First-principles data

monoclinic Pd6PtCu5 [P2/m, No. 10]
functional: DFT-r2SCAN
volume: 13.6 Å³/atom

orthorhombic V8WGe [Amm2, No. 38]
functional: DFT-r2SCAN
volume: 13.7 Å³/atom

BiCoTeO6 [P-31c]
functional: r2SCAN+U
volume: 12.4 Å³/atom

rhombohedral Pt3Se4 [R-3m, No. 166]
functional: vdW-DF-cx
volume: 19.6 Å³/atom

orthorhombic NaTlCaBr4 [Imma, No. 74]
functional: r2SCAN+rVV10
volume: 33.3 Å³/atom

orthorhombic Ta5Pt [Cmmm, No. 65]
functional: HSEsol
volume: 17.0 Å³/atom

C14 LaOs2
functional: DFT-r2SCAN
volume: 19.2 Å³/atom
measured: LaOs2 (Fd-3m): volume 19.29 Å³/atom (diffraction)

Ti2C [P-3m1]
functional: DFT-PBEsol
volume: 12.9 Å³/atom

orthorhombic BaLaAg3 [Cmcm, No. 63]
functional: DFT-r2SCAN
volume: 29.3 Å³/atom

hexagonal LiZnGa [P6_3/mmc, No. 194]
functional: DFT-r2SCAN
volume: 15.5 Å³/atom

rhombohedral GeAt2 [R-3m, No. 166]
functional: r2SCAN+rVV10
volume: 38.0 Å³/atom

half-Heusler MgPtSb, biaxially strained by -1% in the (110) plane
functional: r2SCAN-L
volume: 20.8 Å³/atom